First-principles data

ordered CdSn₀.₅Si₀.₅As₂ in I4̄, p-type transport
functional: HSE06+SOC
S at carrier concentration 1e+18 cm⁻³ and T = 300 K: 438 μV/K
S at carrier concentration 1e+19 cm⁻³ and T = 300 K: 256 μV/K
S at carrier concentration 1e+20 cm⁻³ and T = 300 K: 121 μV/K
S at carrier concentration 1e+21 cm⁻³ and T = 300 K: 44 μV/K

NiRhTeO₆ in P4₂nm
functional: HSE06
optical permittivity ε_opt: 6.72
refractive index: 2.59
birefringence magnitude: 0.090
reflectance in the transparent region below the gap: 0.197
electronic polarizability volume: 15.1 Å³ per formula unit

KCNS in Pbcm
functional: SevenNet-0 (machine-learned potential)
cell volume per atom: 22.2 A^3/atom
experiment: volume = 20.93 Å³/atom (diffraction)

ordered ZnIn₀.₅Ga₄.₅ in I4₁/amd
functional: r2SCAN
enthalpy of formation: 0.11 eV atom⁻¹

Cu₂AuSiSe₄ in I4̄2m
functional: r2SCAN
g(EF): 0.77 per eV per atom

gamma-gallium selenide
functional: r2SCAN
powder d_eff: 21.1 pm/V
maximum second-order NLO coefficient d for co-polarized fundamental and SH waves: 30.6 pm/V
Miller's rule coefficient Δ: 0.105 pm/V

zinc-blende GaAs in F-43m, Ga vacancy
functional: HSE06
remark: v_Ga can rearrange into a lower defect
charge-state transition level (0/1-) referenced to the VBM: 0.27 eV
charge-state transition level (0/1-) under the CBM: 1.08 eV
charge-state transition level (1-/2-) referenced to the VBM: 0.46 eV
charge-state transition level (1-/2-) under the CBM: 0.89 eV
charge-state transition level (2-/3-) referenced to the VBM: 0.69 eV
charge-state transition level (2-/3-) under the CBM: 0.66 eV

GaAl₂PAs₂ in P3m1, +2.4% biaxial strain in the (0001) plane
functional: PBEsol
cell volume per atom: 22.8 A^3/atom

C10H11NO2 in P-1
functional: r2SCAN+rVV10
compression modulus: 15 GPa

titanium copper carbide (Ti₃CuC) in Cmcm
functional: r2SCAN
spectral position of the reflectivity minimum: 440 nm
reflectance R(λ_dip): 40 %

ordered Mg₀.₅Zn₀.₅Ir in C2/m
functional: r2SCAN
reflectivity for light of wavelength 450 nm: 61 %
reflectivity for light of wavelength 550 nm: 57 %
reflectivity for light of wavelength 633 nm: 56 %
reflectivity for light of wavelength 650 nm: 56 %

pyrochlore bismuth iridate, dilute limit of Au doping
functional: r2SCAN
remark: it replaces Bi
ΔH_sol at saturation: 0.74 eV
volume change: -3.8 Å³ per solute atom

Na3Ca2BiO6 in Fddd, at 300 K
functional: r2SCAN
lattice thermal conductivity: 3.9 W m-1 K-1
lattice contribution to thermal conductivity in the isotopically pure limit: 3.9 W m-1 K-1
phonon thermal conductivity κph in grains of size 100 nm: 2.5 W m-1 K-1
phonon thermal diffusivity Dph: 1.5 mm²/s
isochoric volumetric heat capacity: 2.61 MJ/(m³ K)
heat-capacity-weighted relative anharmonic linewidth (% of phonon frequency): 2.1

Be(0001)/KBr(001)
functional: r2SCAN+rVV10
remark: this method failed a lab check: a work of adhesion's change between two substrates
ideal work of separation: 0.25 J m-2
adhesion energy Wad (capped at twice the metal's surface energy): 0.25 J m-2
Young–Dupré contact angle: 151 degrees

zirconium manganese silicide (ZrMn₄Si₂) in P4₂/mnm
functional: r2SCAN
optical dielectric constant (real part, 633 nm): 1.9
imaginary part of the dielectric function at 633 nm: 20

Mg2Si3Te4S4 in I-42m
functional: r2SCAN+rVV10
magnetic moment: 0.00 μB per atom